Calculated properties

hybrid DFT (HSE06) gives the calcium thorium niobium oxide CaThNb2O8 (space group #5) a theoretical electronic band gap of 5.39 eV.

DFT (r2SCAN) gives YTlGeCl6 (space group #149) a theoretical electronic band gap of 4.04 eV.

hybrid DFT (HSE06) gives Mn2Sb3O5I3 (space group P-1) a theoretical electronic band gap of 2.77 eV.

DFT (r2SCAN) gives Mo4Co2NiAg (space group Pmm2) (on the lattice of Mo4Co2CuNi) a theoretical electronic band gap of 0.00 eV.

DFT (r2SCAN) predicts that the niobium ruthenium aluminum silicide Nb2Ru5AlSi2 (space group #127) has a theoretical electronic band gap of 0.00 eV.

hybrid DFT (HSE06) gives Y3U2O10 (space group C2/m) a theoretical electronic band gap of 1.64 eV.

DFT (PBEsol) predicts that the cesium mercury hafnium sulfide Cs2Hg3Hf2S8 (space group #2) has a theoretical electronic band gap of 1.97 eV.

DFT (r2SCAN) predicts that TaOsIr (space group Cmmm) has a theoretical electronic band gap of 0.00 eV.

hybrid DFT (HSE06) gives TbFe(CN)6·4H2O (space group #63) (remark: 4f levels left out) a theoretical electronic band gap of 2.89 eV.

hybrid DFT (HSE06) gives C5H7Cl2N5O (space group #62) a theoretical electronic band gap of 4.44 eV.

hybrid DFT (HSE06) gives the bismuth copper magnesium oxide BiCu3Mg2O6 (space group #12) a theoretical electronic band gap of 1.30 eV.

hybrid DFT (HSE06) predicts that the lanthanum aluminum bromide LaAlBr (space group #166) has a theoretical electronic band gap of 0.00 eV.

HSE12s gives Mn5Si (space group P-62m) a theoretical electronic band gap of 0.00 eV.

DFT (r2SCAN) gives the samarium cobalt boride SmCo2B2 (space group #139) (remark: 4f levels left out) a theoretical electronic band gap of 0.00 eV.

hybrid DFT (HSE06) predicts that Ba2HfNbO6 (space group Fm-3m) has a theoretical electronic band gap of 0.00 eV.

r2SCAN+rVV10 gives ordered CaBr1.5Cl0.5 (space group #12) a theoretical electronic band gap of 5.03 eV.

DFT (r2SCAN) predicts that the lanthanum cobalt germanide La4Co3Ge8 (space group #25) has a theoretical electronic band gap of 0.00 eV.

DFT (r2SCAN) gives Sc2MgPt4Al intermetallic (space group #123) a theoretical electronic band gap of 0.00 eV.

DFT (PBEsol) predicts that the (001) facet of titanium copper oxide Ti3Cu2O (space group #213) (slab thickness = 6.6 Å) has a theoretical electronic band gap of 0.00 eV.

hybrid DFT (HSE06) gives Pr2SeS2 (space group P-3m1) (remark: 4f levels left out) a theoretical electronic band gap of 2.75 eV.

hybrid DFT (HSE06) predicts that SrPtGe3 (space group I4mm) (+1.2% uniaxial strain along [001]) has a theoretical electronic band gap of 0.00 eV. When unstrained SrPtGe3 (BaNiSn3 type, I4mm) is measured, the band gap is 0 eV (a metal, no gap).

DFT (r2SCAN) predicts that Li2O (space group Pnma) has a theoretical electronic band gap of 6.58 eV. As measured, Li2O (Fm-3m) has a band gap of 8.0 eV.

r2SCAN+rVV10 gives the (010) Ti2VSi2Ge surface (space group #65) (slab thickness = 4.3 Å) a theoretical electronic band gap of 0.00 eV.

DFT (PBEsol) gives Ca4LaB3O10 (space group Cm) a theoretical electronic band gap of 4.32 eV.

DFT (PBEsol) gives Sc4CSeS2 (space group #69) a theoretical electronic band gap of 0.00 eV.

B3LYP gives Rb2CaCl2I2 (space group #139) (at 3 gigapascals) a theoretical electronic band gap of 5.78 eV.

hybrid DFT (HSE06) predicts that In2Te3 (diindium tritelluride) (space group #109) has a theoretical electronic band gap of 1.91 eV. As measured, In2Te3 (sphalerite, high-temperature, F-43m) has a band gap of 1.0 eV (298 K, approximate).

TASK gives the sodium cobalt nickel oxide NaCoNi2O6 (space group #12) a theoretical electronic band gap of 1.12 eV.

hybrid DFT (HSE06) predicts that MgZn7S2O6 (space group #156) has a theoretical electronic band gap of 2.79 eV.

hybrid DFT (HSE06) predicts that HgIn4I2Br2 (space group #12) has a theoretical electronic band gap of 0.17 eV.

rVV10 gives Te2P2Se (space group C2/m) a theoretical electronic band gap of 0.20 eV.

DFT (PBEsol) gives CoAl5 intermetallic (space group #189) a theoretical electronic band gap of 0.00 eV.